1. stannite Cu2GeHgS4, Cu(2p) photoemission peak, reference: copper, in space group 225: r²SCAN E_B measured from E_VBM 932.26 eV, BE shift -0.44 eV, initial-state contribution to the core-level shift -1.32 eV, final-state part of the XPS binding energy shift 0.88 eV
2. CsAlO2 [Fd-3m]: HSE V/N 16.8 Å3/atom; vs experimental value: volume = 16.60 Å³/atom (diffraction)
3. cadmoindite (cadmium thioindate): DD-RSH-CAM with spin-orbit coupling computed band gap 2.59 eV; vs experimental value: band gap = 2.3 eV (spinel)
4. triclinic lithium lanthanum double tungstate [P-1, No. 2]: r²SCAN electron eff. mass (18° off the (100) normal) 6.8 m0, effective electron mass at 17° to the [011] direction 7.4 m0, effective electron mass at 10° to the [11−1] direction 12 m0
5. hexagonal C2GaMo4Si [P-6m2, No. 187]: r²SCAN mean atoms-in-molecules (AIM) basin volume for Mo 13.4 Å3, mean atoms-in-molecules (AIM) basin volume for Ga 16.9 Å3, mean atoms-in-molecules (AIM) basin volume for Si 15.3 Å3, mean atoms-in-molecules (AIM) basin volume for C 9.3 Å3
6. tetragonal CrO4Ti [I-4, No. 82]: r²SCAN+U computed band gap 0.16 eV
7. monoclinic antimony(V) chloride [P2_1/c, No. 14], at 2 GPa: HISS (remark: doubtful) effective mass of electrons 2.37 m0
8. hexagonal CuNd3S7Si [P6_3, No. 173]: r²SCAN (remark: 4f levels left out) computed smallest valence-to-conduction band separation at the same k-point 2.03 eV
9. orthorhombic Ag3Sr5 [Fmmm, No. 69], Ba_{Sr} (4-fold site), site fraction 1/20: r²SCAN energy of substitution 0.10 eV
10. tetragonal AgGa4Sn3Sr2 [P-4m2, No. 115]: r²SCAN Re(ε) at 633 nm -4.1, imaginary permittivity ε″ at 633 nm 23
11. Y3NiPt2Zn3 [P-62m]: r²SCAN superconducting critical temperature T_c at μ* = 0.10 2.9 K, superconducting critical temperature T_c at μ* = 0.16 1.2 K
12. monoclinic Ca2IrO6Ti [P2_1/c, No. 14]: r²SCAN modulus of rigidity 77 GPa
13. triclinic C20H14F4I2N4O2 [P-1, No. 2]: r²SCAN+rVV10 effective mass of electrons at an angle of 2° to the crystallographic a axis 1.7 m0, conduction-band effective mass 4° off the ac-plane normal 3.6 m0, m_e* at 7° from the ab-plane normal 17 m0
14. TiBi4 [P4/mcc]: r²SCAN+rVV10 magnitude of e²qQ/h at the Bi site 735 MHz, highest ν_NQR(Bi) 120 MHz
15. cubic CrO6PaRa2 [Fm-3m, No. 225]: HSE max abs(m) in Cr atomic spheres 2.51 μB
16. hexagonal Ba2CrNbO6(10-10) surface [P6_3/mmc, No. 194], outermost layer a half layer of O, subsurface Ba3Nb2O2: r²SCAN+U site-projected magnetic moment of the outermost Cr atoms 2.29 μB
17. trigonal AgCo2Zr [P3, No. 143]: r²SCAN (remark: the magnetic order is undecided) largest atomic magnetic moment 1.78 μB, μ_0M 0.43 T, abs(P(E_F)) 3 %, energy of the lowest non-ferromagnetic order relative to the ferromagnetic state 0.0 meV per magnetic atom
18. Hf5MoRu4 [P4/mmm]: r²SCAN average interband contribution to Im(ε) in the 800–2500 nm range 26
19. tetragonal CaO6PbSn2 [P4/mmm, No. 123]: GGA-PBEsol computed band gap 1.55 eV
20. tetragonal AuPd2Zn3 [P4/mmm, No. 123], ε_biax = +1% in the (001) plane: PET-OMAD-S (machine-learned potential) min. optical phonon freq. at Γ (imag. as negative) 62.67 cm⁻¹
21. cubic Fe4P12Zr [Im-3, No. 204]: r²SCAN Re(ε) at 633 nm 16, imaginary permittivity ε″ at 633 nm 16
22. Ti8InBi2 [C2/m]: r²SCAN Fermi-level DOS including spin-orbit effects 0.52 per eV per atom
23. Y2P4O13 [C2221], holes: r²SCAN + spin-orbit coupling thermoelectric power (TEP) at 600 K with doping of 1e+18 per cubic centimetre 754 μV K⁻¹, thermoelectric power (TEP) at 600 K with doping of 1e+19 per cubic centimetre 555 μV K⁻¹, thermoelectric power (TEP) at 600 K with doping of 1e+20 per cubic centimetre 357 μV K⁻¹, thermoelectric power (TEP) at 600 K with doping of 1e+21 per cubic centimetre 156 μV K⁻¹
24. trigonal lithium silicofluoride [P321, No. 150]: r²SCAN modulus of rigidity 31.1 GPa, E 78.1 GPa, Poisson ratio 0.26, crystallographic density D_x 2.99 g cm⁻³, bulk modulus of elasticity 52.6 GPa, universal elastic anisotropy index 0.17; vs experimental value: density = 2.8 g/cm³ (hexagonal)
25. monoclinic NpO6Pb2Y [P2_1/c, No. 14]: r²SCAN+U E_hull 80 meV/atom, crystallographic density D_x 8.77 g cm⁻³
26. monoclinic AsCs3Nb2Se11 [Cc, No. 9]: r²SCAN+rVV10 shifted to the HSE06 gap refractive index n (λ → ∞) 2.64, high-frequency dielectric constant 6.96, real refractive index (589 nm) 3.09, double refraction at long wavelengths 0.376, Δn(589 nm) 0.639, E_onset (direct absorption, α = 1/μm) 2.05 eV
27. monoclinic Ca4IrMg [C2/c, No. 15]: r²SCAN electric field gradient V_zz at Mg -0.51 ×10²¹ V/m², Mg quadrupolar asymmetry parameter η_Q 0.48, magnitude of e²qQ/h at the Mg site 2.48 MHz, highest ν_NQR(Mg) 0.713 MHz
28. orthorhombic BaPb3S4 [Cmmm, No. 65]: HSEsol computed min. direct gap 1.331 eV
29. monoclinic PdTe6V2 [C2/m, No. 12]: r²SCAN+rVV10 distance between the nearest palladium and tellurium atoms 2.61 Å, distance between the nearest vanadium and tellurium atoms 2.71 Å
30. La2NiPt4Ga3 [P-4m2]: r²SCAN unscreened Drude plasma frequency ħω_p 3.38 eV, unscreened plasma energy (minimum over polarisation directions) 2.56 eV, first (lowest) plasmon energy 13.51 eV, plasmonic figure of merit −ε′/ε″ at 633 nm 0.49, total solar absorptance of an opaque surface 40 %, daylight transmission at 10 nm thickness 33 %
31. orthorhombic CoFe14Zn [Cmmm, No. 65]: r²SCAN formation energy from the elements -0.03 eV atom⁻¹
32. tetragonal CoKO2 [P4/nmm, No. 129], 300 K: r²SCAN+U median mean free path of heat carriers 21 nm, median v_g of heat-carrying phonons 2.9 km s⁻¹, τ_median of heat-conducting phonons 6.6 ps